Na2LaBiS4 (P2/m) / MS2 / formation energy: -1.40 eV/atom
HfYN$_2$ (Fd-3m) / r2SCAN / least plasma energy over polarisations: 5.75 eV / ratio of the second-greatest to the greatest of the three principal plasma energies: 1 / share of sunlight that a flat surface absorbs: 26 % / transmittance of daylight through a film 10 nm thick: 89 % / plasmonic quality −ε1/ε2 at 633 nm: 5.57 / reflectance at 633 nm: 88 %
Al$_2$ScLa$_3$O$_9$ (P-3m1) / r2SCAN / nearest neighbours (Al–O): 1.86 Å / nearest neighbours (Sc–O): 2.03 Å / nearest neighbours (La–O): 2.70 Å
La4YN5 (I4) / r2SCAN (remark: without LO-TO splitting) / highest zone-center phonon: 422 cm-1
TiSc$_3$N$_4$ (Cmmm) / r²SCAN+rVV10 (remark: 100% if the elements aren't told apart) / share of the equilibrium shape on its main form of face: 67 %
farringtonite-type Co$_3$P$_2$O$_8$ / r²SCAN+U / volume: 12.3 Å³/atom [observed: volume = 12.29 Å³/atom (diffraction)]
SnAuIrHf (I-4m2), cell parameters taken from HfIrRhSn / r2SCAN / calculated band gap: 0.00 eV
InOCl (Pmmn) / SevenNet-0+D3(BJ) (machine-learned potential) / volume: 19.9 Å³/atom